Measured properties

[measured] Sr2CoWO6 (P21/c, 20 atoms per cell, diffraction): unit cell volume = 247.7 Å³, or 12.39 Å³ per atom
[measured] Yb2Ti2O7 (cubic pyrochlore, Fd-3m, Z = 8, 250 K, neutron powder diffraction): unit cell volume = 1006 Å³, or 11.43 Å³ per atom
[measured] Y2Au5F21 (P2/c, 56 atoms per cell, diffraction): unit cell volume = 849.1 Å³, or 15.16 Å³ per atom
[measured] Ba3Pb5 (Cmcm, 32 atoms per cell, diffraction): unit cell volume = 1149 Å³, or 35.91 Å³ per atom
[measured] HgTe (F-43m, 8 atoms per cell, 298 K): unit cell volume = 269.3 Å³, or 33.66 Å³ per atom
[measured] Na5LaW4O16 (I41/a, Z = 4, 300 K, diffraction): unit cell volume = 1562 Å³, or 15.02 Å³ per atom
[measured] Hg3OCl4 (cubic, P213, Z = 4, 300 K, powder XRD): unit cell volume = 787.4 Å³, or 24.61 Å³ per atom
[measured] ZnFe2O4 (spinel, Fd-3m, 56 atoms per cell): unit cell volume = 599.9 Å³, or 10.71 Å³ per atom
[measured] C2H7O4N5 (P21/c, Z = 4, 100 K, diffraction): unit cell volume = 648.6 Å³, or 9.01 Å³ per atom
[measured] Ca2BHN2 (Pnma, Z = 4, diffraction): unit cell volume = 337 Å³, or 14.04 Å³ per atom
[measured] Au (Fm-3m, 4 atoms per cell, 298 K): unit cell volume = 67.87 Å³, or 16.97 Å³ per atom
[measured] Pb2SnO4 (orthorhombic ambient phase, Pbam, 28 atoms per cell, single crystal, single-crystal X-ray diffraction): unit cell volume = 479.6 Å³, or 17.13 Å³ per atom